{"formula": "Sn5Te6", "sg": "C2/m, No. 12", "xc": "r2SCAN+rVV10", "energy above the convex hull [meV atom⁻¹]": 14, "cohesive energy [eV per atom]": 3.19, "density of states at the Fermi level [per eV per atom]": 0.45, "band-structure Sommerfeld coefficient γ_band [mJ/(mol K²)]": 11.7, "ρ [g/cm³]": 6.38, "DFT+SOC formation energy [eV per atom]": -0.242}
{"formula": "BaCoLaMg2", "sg": "P4/mmm, No. 123", "xc": "DFT-r2SCAN", "energy above the convex hull [meV atom⁻¹]": 87, "cohesive energy [eV per atom]": 2.83, "density of states at the Fermi level [per eV per atom]": 0.55, "band-structure Sommerfeld coefficient γ_band [mJ/(mol K²)]": 6.50, "ρ [g/cm³]": 4.42}
{"formula": "Mn3Ga2Al", "sg": "Cmmm", "xc": "DFT-r2SCAN", "energy above the convex hull [meV atom⁻¹]": 0.0, "cohesive energy [eV per atom]": 3.43, "density of states at the Fermi level [per eV per atom]": 0.34, "band-structure Sommerfeld coefficient γ_band [mJ/(mol K²)]": 4.74, "ρ [g/cm³]": 6.54}
{"formula": "CsH5N2", "sg": "Pnma, No. 62", "xc": "DFT-r2SCAN", "lattice vibrational entropy at 50 K [J/(mol K)]": 26.4, "lattice vibrational entropy at 100 K [J/(mol K)]": 59.2, "lattice vibrational entropy at 200 K [J/(mol K)]": 111.2, "lattice vibrational entropy at 298 K [J/(mol K)]": 150.4, "lattice vibrational entropy at 600 K [J/(mol K)]": 233.6, "lattice vibrational entropy at 1000 K [J/(mol K)]": 305.6}
{"formula": "Ir5RuV2", "sg": "Pbam, No. 55", "xc": "DFT-r2SCAN", "energy above the convex hull [meV atom⁻¹]": 10, "cohesive energy [eV per atom]": 6.89, "density of states at the Fermi level [per eV per atom]": 0.59, "band-structure Sommerfeld coefficient γ_band [mJ/(mol K²)]": 11.12, "ρ [g/cm³]": 17.57, "DFT+SOC formation energy [eV per atom]": -0.486}
{"formula": "AuBe5-type HfNi5", "xc": "DFT-r2SCAN", "volume V at T = 300 K [A^3/atom]": 12.21, "density ρ at T = 300 K [g/cm³]": 10.70, "bulk modulus without zero-point or thermal effects [GPa]": 203, "bulk modulus (0 K) [GPa]": 200, "bulk modulus (300 K) [GPa]": 195, "Cp at 300 K [J/(mol K)]": 144.6}
{"formula": "Ca6Au5Sn", "sg": "Immm", "xc": "DFT-r2SCAN", "energy above the convex hull [meV atom⁻¹]": 43, "cohesive energy [eV per atom]": 3.53, "density of states at the Fermi level [per eV per atom]": 0.50, "band-structure Sommerfeld coefficient γ_band [mJ/(mol K²)]": 14.2, "ρ [g/cm³]": 7.66, "DFT+SOC formation energy [eV per atom]": -0.796}
{"formula": "Au5CoZn6", "sg": "C2/m, No. 12", "xc": "DFT-r2SCAN", "energy above the convex hull [meV atom⁻¹]": 31, "cohesive energy [eV per atom]": 2.73, "density of states at the Fermi level [per eV per atom]": 0.21, "band-structure Sommerfeld coefficient γ_band [mJ/(mol K²)]": 5.9, "ρ [g/cm³]": 13.16, "DFT+SOC formation energy [eV per atom]": -0.182}
{"formula": "AlPd2Zn", "sg": "P4/mmm, No. 123", "xc": "DFT-r2SCAN", "energy above the convex hull [meV atom⁻¹]": 7, "cohesive energy [eV per atom]": 4.07, "density of states at the Fermi level [per eV per atom]": 0.34, "band-structure Sommerfeld coefficient γ_band [mJ/(mol K²)]": 3.24, "ρ [g/cm³]": 9.01}
{"formula": "perovskite potassium tantalum oxide (KTaO3)", "case": "initialized in Pm-3m symmetry", "xc": "DFT (LDA)", "coefficient of linear expansion at 300 K averaged over the three principal axes [10⁻⁶/K]": 4.360, "mode-averaged Grüneisen parameter at T = 300 K": 1.071, "isobaric heat capacity at 300 K [J/(mol K)]": 100.50, "entropy at 298.15 K [J/(mol K)]": 108.05, "experiment": "linear thermal expansion coefficient = 6.7 10⁻⁶/K (cubic perovskite, single crystal), Grüneisen parameter = 1.4 (cubic perovskite, 298 K), heat capacity = 100 J/(mol K) (powder, 303.15 K, differential scanning calorimetry)"}
{"formula": "Ge2O5Sr", "sg": "Cmce, No. 64", "xc": "DFT-r2SCAN", "lattice vibrational entropy at 50 K [J/(mol K)]": 9.6, "lattice vibrational entropy at 100 K [J/(mol K)]": 37.6, "lattice vibrational entropy at 200 K [J/(mol K)]": 96.8, "lattice vibrational entropy at 298 K [J/(mol K)]": 149.6, "lattice vibrational entropy at 600 K [J/(mol K)]": 266.4, "lattice vibrational entropy at 1000 K [J/(mol K)]": 362.4}
{"formula": "CrFeSiV", "sg": "F-43m, No. 216", "xc": "DFT-r2SCAN", "energy above the convex hull [meV atom⁻¹]": 77, "cohesive energy [eV per atom]": 4.65, "density of states at the Fermi level [per eV per atom]": 0.51, "band-structure Sommerfeld coefficient γ_band [mJ/(mol K²)]": 4.80, "ρ [g/cm³]": 6.83}
{"formula": "niobium metal (Nb)", "sg": "Fd-3m, No. 227", "xc": "PBEsol+DMFT", "Sommerfeld coefficient [mJ/(mol K²)]": 2.415, "experiment": "Nb (bcc, Im-3m): Sommerfeld coefficient = 7.66 mJ/(mol K²)"}
{"formula": "InSnY", "sg": "Cmcm, No. 63", "xc": "DFT-r2SCAN", "energy above the convex hull [meV atom⁻¹]": 44, "cohesive energy [eV per atom]": 3.85, "density of states at the Fermi level [per eV per atom]": 0.53, "band-structure Sommerfeld coefficient γ_band [mJ/(mol K²)]": 3.78, "ρ [g/cm³]": 6.85, "DFT+SOC formation energy [eV per atom]": -0.595}
{"formula": "Mg3Ni2Si", "sg": "Fd-3m, No. 227", "xc": "DFT-r2SCAN", "energy above the convex hull [meV atom⁻¹]": 0.0, "cohesive energy [eV per atom]": 3.55, "density of states at the Fermi level [per eV per atom]": 0.42, "band-structure Sommerfeld coefficient γ_band [mJ/(mol K²)]": 6.00, "ρ [g/cm³]": 4.09}
{"formula": "CoGe", "sg": "P6/mmm", "xc": "DFT-r2SCAN", "energy above the convex hull [meV atom⁻¹]": 42, "cohesive energy [eV per atom]": 4.37, "density of states at the Fermi level [per eV per atom]": 0.33, "band-structure Sommerfeld coefficient γ_band [mJ/(mol K²)]": 1.54, "ρ [g/cm³]": 8.11, "experiment": "CoGe (Ni3Sn4 type, C2/m): density = 8.24 g/cm³ (pycnometric)"}